As4BIn3 [Pmm2] by PBEsol+D3(BJ) => V/N 23.1 A^3/atom
GeNbCl5F3 [P-1] by r2SCAN+rVV10 => V/N 23.3 A^3/atom
CuIn5Ni2 [Imm2] by HSE06 => V/N 20.0 A^3/atom
GaRu2Sc3 [P4/mmm], +2% isotropic strain within the (001) plane by MACE-MPA-0 (machine-learned potential) => V/N 17.7 A^3/atom
ordered LiBa0.5Sr0.25Ca0.25Bi [C2/m] by r²SCAN => V/N 30.4 A^3/atom
CaCuSb [P4/nmm] by LDA => V/N 21.4 A^3/atom [experiment: CaCuSb (P63/mmc): volume 23.29 Å³/atom (diffraction)]
BaIn2S5SiTe [P31] by HSE06+D3 => V/N 25.7 A^3/atom
LaNbSn3 [P63/mmc] by r²SCAN => V/N 26.0 A^3/atom